Formula, Symmetry, Case, Theory, Volume [Å³ per atom], measured
lithium scandium aluminum sulfide (Li2ScAlS4), No. 74, -, r2SCAN meta-GGA, 17, -
intermetallic Co2NiCu3Sn6, No. 148, -, MACE-MPA-0 (machine-learned potential), 18, -
Ag13In3, Amm2, -, r2SCAN meta-GGA, 18, -
hexagonal Pd2Ge, -, -, r²SCAN+SOC, 15, -
NiRh6Ir5, Cmmm, -, r2SCAN meta-GGA, 14, -
α-Sr2VO4, I4/mmm, +3% biaxial strain in the (001) plane, r2SCAN meta-GGA, 13, unstrained Sr2VO4 (I4/mmm): volume = 13.22 Å³/atom (diffraction)
LuInNb2O8, Cm, -, DFT (PBEsol), 14, -
TiMo2S2Se4, No. 156, -1% strain applied along the [1-100] axis, r²SCAN+D3(BJ), 20, -
purple plague (AuAl2), Fm-3m, +1% biaxial strain in the (111) plane, DFT-LDA, 18, unstrained AuAl2 (Fm-3m): volume = 18.00 Å³/atom (diffraction)
ordered Ta0.2Nb0.8Mo, No. 123, -, DFT-LDA, 16, -
intermetallic TaMo3, No. 71, +2% strain applied along the [001] axis, r2SCAN meta-GGA, 16, -
barium titanium tin oxide (BaTiSnO5), No. 55, spin polarization neglected, r2SCAN meta-GGA, 14, -
intermetallic ZrCuZn11, No. 12, -, r2SCAN meta-GGA, 14, -
lanthanum palladium silver germanide (La2PdAgGe2), No. 187, -, r2SCAN meta-GGA, 24, -
manganese platinum sulfide (Mn3PtS6), No. 12, -, r2SCAN meta-GGA, 19, -
C10H12Br10S8, P-1, -, r²SCAN+rVV10, 18, "volume = 18.07 Å³/atom (150 K, diffraction)"
K2PdBrCl3, No. 38, -, r²SCAN+rVV10, 29, -
Ag2SbGaTe4, No. 40, -, DFT (PBEsol), 33, -
YNi2SiAs, Fmm2, -, r2SCAN meta-GGA, 15, -
LuMn4C4, I4/m, -, r2SCAN meta-GGA, 11, -
CdAlSbS, No. 160, -, r²SCAN+rVV10, 27, -
Hf0.75Nb0.25O2, P21/c, random alloy, r2SCAN meta-GGA, 11, -
nickel copper telluride (NiCuTe), No. 216, under 20 GPa pressure, SevenNet-l3i5 (machine-learned potential), 15, -
intermetallic Y3Ru2In, No. 123, under biaxial strain of +2% in the (110) plane, WC, 22, -
calcium nickel antimonide (CaNiSb2), No. 122, -, HSE06+D3, 22, -
Ta6CSb, No. 148, -, MACE-MPA-0 (machine-learned potential), 17, -
intermetallic BaAl5, No. 191, -, r2SCAN meta-GGA, 22, -
Cu2ZnSiSe2.5S1.5, Pmn21, random alloy, r2SCAN meta-GGA, 20, -
Li2TiF6, P-31m, -, TM, 10, Li2TiF6 (P42/mnm): volume = 10.64 Å³/atom (diffraction)
Ti3Zn, I4/mmm, -, DFT (PBEsol), 16, -
Ru3(CO)6Cl6·8H2O, No. 2, -, r²SCAN+rVV10, 12, volume = 13.11 Å³/atom (diffraction)
(Y0.375Lu0.625)2O3, No. 206, random-alloy phase, r2SCAN meta-GGA, 14, -